- tetragonal Ru$_2$Ge$_3$, Ti on the Ru site (site 1 of 3), 1 in 16: DFT-r2SCAN lattice constant a 5.769 Å, lattice constant c 9.254 Å, mean distance from the doped site to its 6 nearest neighbours 2.576 Å, change in volume per atom 0.894 %
- B4 Mo1 Sc1 [Pmma]: DFT-r2SCAN shear modulus 221 GPa, Young's modulus 512 GPa
- tetragonal MoO$_2$(001) grown on FeNi$_3$(100): r²SCAN+rVV10 work of separation 2.84 J/m², shortest distance across 1.88 Å, contact potential -0.493 eV
- HfZrO4 [Pc], Mg on Hf's site next to Si on Hf's site, an ordered alloy: DFT-HSE06 metastable transition level above valence band (-1/-2) 1.31 eV, metastable transition level below conduction band (-1/-2) 4.28 eV, metastable transition level above valence band (-2/-3) 5.36 eV, metastable transition level below conduction band (-2/-3) 0.23 eV
- Ga2 O9 Y4 [P2$_1$/c]: DFT-r2SCAN mean Bader charge (Y) 2.26 e, mean Bader charge (Ga) 1.89 e, mean Bader charge (O) -1.42 e
- Al3 Rh1 [Pm-3n]: DFT-r2SCAN density 5.281 g/cm³, mean distance to the nearest neighbour 2.508 Å, lattice constant a 4.872 Å, shortest distance from Rh to another atom 2.723 Å
- U2NpN6 [C2/m]: DFT-r2SCAN hole mass (at 24° from [101]) 1.4 m_e, hole mass (at 22° from [10−1]) 3.1 m_e, hole mass (along b) 3.2 m_e
- gadolinium niobate (GdNbO$_4$) [P2/c]: DFT-r2SCAN bulk modulus 160 GPa; vs experiment: GdNbO4 (C2/c): bulk modulus 164 GPa (powder, high-pressure X-ray diffraction)